* Sr2IrSiSe6 [P-1]: r²SCAN calculated least direct gap 1.00 eV
* Cu2HgGeS2Te2 [Fmm2]: PET-OMat-S (machine-learned potential) lowest optical phonon at the zone centre (negative if imaginary) 23.19 cm⁻¹
* zirconium(IV) selenide, 2D sheet: LDA ionization energy 5.67 eV
* intermetallic HfRhPtGa [I-4m2]: r²SCAN volume 15.7 Å³/atom
* V4Sn2CN [P-3m1]: r²SCAN mean Bader basin volume (V) 9.9 Å³, mean Bader basin volume (Sn) 23.6 Å³, mean Bader basin volume (C) 11.8 Å³, mean Bader basin volume (N) 10.7 Å³
* ordered Ga0.25Al0.75N [R3m]: r²SCAN calculated band gap 3.53 eV; vs measured: Ga0.25Al0.75N (alloy, wurtzite, P63mc): band gap 5.25 eV (film, 300 K, deep-UV photoluminescence)
* CuVF6 (copper vanadium fluoride) [P-1]: HSE06 calculated band gap 3.41 eV
* Na2MnSe3 [C2/m]: r²SCAN energy above hull 13 meV/atom, cohesive energy 3.15 eV/atom, density 4.25 g/cm³
* SrCrSn(PO4)3 [R-3]: HSE06 calculated band gap 5.38 eV
* intermetallic Ni3Pd3Pt2 [Immm]: r²SCAN electrons per atom (filled shells, Ni 3d) 8.7, band centre from the Fermi level (filled shells, Ni 3d) -2.06 eV, electrons per atom (filled shells, Pd 4d) 9.3, band centre from the Fermi level (filled shells, Pd 4d) -3.18 eV, electrons per atom (filled shells, Pt 5d) 9.0, band centre from the Fermi level (filled shells, Pt 5d) -3.47 eV
* Y5NiSe4 (yttrium nickel selenide) [I4/m], under biaxial strain of +1.6% in the (001) plane: r²SCAN lattice constant a 9.222 Å, lattice constant c 5.762 Å, density 5.551 g/cm³, mean distance to the nearest neighbour 2.783 Å, shortest distance from Y to its first shell of neighbours 2.674 Å, longest distance from Y to its first shell of neighbours 3.082 Å
* Y2SnSe4 (yttrium tin selenide) [C2/m]: BLYP energy of formation -1.52 eV/atom
* double perovskite Ba2ScTaO6, N(O), optimal growth conditions for forming the defect: r2SCAN with HSE06 band edges formation energy with Fermi level in mid gap 1.47 eV
* Mg8Rh5 [Fd-3m], (311) surface: r²SCAN surface energy 1.31 J/m2
* nickel [P6_3/mmc], (10-10) face, Ni-terminated, with 2 Ni beneath: r²SCAN work function 4.72 eV; vs measured: Ni (phase not stated): work function 5.22 eV (one particular crystal face)
* AgCuCdSiTe4 [I-4]: r2SCAN+rVV10 shifted to the HSE06 gap calculated onset above band gap 0.06 eV, onset of direct absorption at 10 per μm 2.03 eV, direct absorption at 589 nm 12 per μm, efficiency of an ideal solar cell 0.5 μm thick by direct absorption 30.9 %